Crystal, Space group, System, Method, Average volume per atom [A^3/atom], experiment
CrMn2AlB4, Pmmm, -, r2SCAN, 9.0, -
chalcopyrite ZnGeP2, -, -, B3LYP, 20.9, volume 20.05 Å³/atom (diffraction)
BaRh2B2N, I4/mmm, -, r2SCAN, 13.3, -
Y3Ag3TiS8, R-3m, -, r2SCAN, 22.2, -
Na3In2GaO6, P-31m, +2% uniaxial strain along [0001], PBEsol, 12.2, -
In3Ga3NP4As, P1, -, PBEsol, 21.2, -
GaAl6NP6, Cm, -, r2SCAN, 18.6, -
Ag2Zn2TeO6, C2/m, -, OFR2, 13.9, -
Ba2MoO3F4, Cc, -, r2SCAN, 15.7, -
SrCaWO5, P212121, -, r2SCAN, 13.2, -
NaNi2Ga, P63/mmc, -, SevenNet-l3i5 (machine-learned potential), 18.9, -
Ir3Ni, R-3m, -, MACE-MPA-0 (machine-learned potential), 13.7, -
Hf2NbC3, C2/m, -, HISS, 11.9, -
Rh5Cu, P4/mmm, P = 4 GPa, SG4, 13.0, -
Hf3Au, Pm-3n, -, r2SCAN, 20.1, -
SnPt2S2Se4, P3m1, "ε_[0001] = +1.5%, uniaxial", r2SCAN+D3(BJ), 22.1, -